{"formula": "Ni2B (dinickel boride)", "sg": "No. 140", "xc": "DFT-r2SCAN", "work of adhesion to MgO(001) by r2SCAN [J/m²]": 0.80, "wetting ratio with MgO(001) by r2SCAN": 0.15}
{"formula": "neodymium nickel boride Nd3Ni13B2", "sg": "No. 191", "xc": "MS2", "formation energy [eV per atom]": -0.29}
{"formula": "C4H6CoO6", "sg": "No. 14", "xc": "r²SCAN+U+rVV10", "effective density of valence states at 300 K [per cm³]": 1.4e+21, "distance to the next valence band of its spin [eV]": 0.06}
{"formula": "PbSb2O6", "sg": "P-31m", "case": "at 2.5 GPa", "xc": "PET-OMAD-S (machine-learned potential)", "volume [Å³ per atom]": 14.3, "measured": "PbSb2O6 (P-31m) at ambient pressure: volume = 14.54 Å³/atom (diffraction)"}
{"formula": "barium lanthanum indium oxide BaLa2In2O7", "sg": "No. 136", "xc": "DFT-r2SCAN", "mean on site force constant (Ba) [N/m]": 84, "mean on site force constant (La) [N/m]": 184, "mean on site force constant (In) [N/m]": 292, "mean on site force constant (O) [N/m]": 137}
{"formula": "silicon replacing germanium at the interface between NiGe(010) and Ge(001)", "case": "incorporated dose: 1.55x10^14 at/cm2", "xc": "DFT-HSE06", "remark": "an idealized interface; the same calculation in r2SCAN failed its lab check", "electron barrier [eV]": 0.64, "hole barrier [eV]": 0.11}
{"formula": "barium zinc oxide Ba3Zn7O10", "sg": "No. 47", "xc": "DFT-r2SCAN", "volume [Å³ per atom]": 12.9}
{"formula": "barium gadolinium oxide BaGdO3", "sg": "No. 167", "xc": "DFT-r2SCAN", "log moment slope with log volume": 0.24, "hydrostatic bulk modulus [GPa]": 103}
{"formula": "MgHgGe2As3P", "sg": "P1", "xc": "HISS", "computed band gap [eV]": 1.38}
{"formula": "W2Sn2S3Se5", "sg": "No. 156", "xc": "rev-vdW-DF2", "formation energy [eV per atom]": -0.31}
{"formula": "rubidium potassium plutonium oxide Rb4KPu3O12", "sg": "No. 87", "xc": "r²SCAN+U", "computed band gap [eV]": 1.20}
{"formula": "Bi2Ge3Te6", "sg": "R-3m", "xc": "r²SCAN+rVV10", "field gradient Vzz (Bi) [×10²¹ V/m²]": 3.30, "field gradient's asymmetry (Bi)": 0.00, "quadrupole coupling size (Bi) [MHz]": 33.7, "highest NQR line (Bi) [MHz]": 5.62}
{"formula": "Sc6P5", "sg": "C2/m", "xc": "DFT-r2SCAN", "bulk modulus [GPa]": 86}
{"formula": "CoCu3 intermetallic", "sg": "No. 139", "xc": "MACE-MPA-0 (machine-learned potential)", "formation energy [eV per atom]": 0.17}
{"formula": "rock-salt titanium nitride", "sg": "No. 225", "xc": "DFT-r2SCAN", "electron phonon coupling lambda": 0.75, "three lowest branches share of lambda [%]": 77, "superconducting temperature [K]": 12, "superconducting temperature anisotropic [K]": 12, "superconducting temperature by McMillan's formula [K]": 12, "superconducting temperature by Allen and Dynes formula [K]": 13, "measured": "superconducting temperature = 5.6 K (rock-salt (B1))"}
{"formula": "HfTi2Pd4Sb4", "sg": "I-42m", "xc": "DFT-r2SCAN", "distance to the next valence band [eV]": 0.00}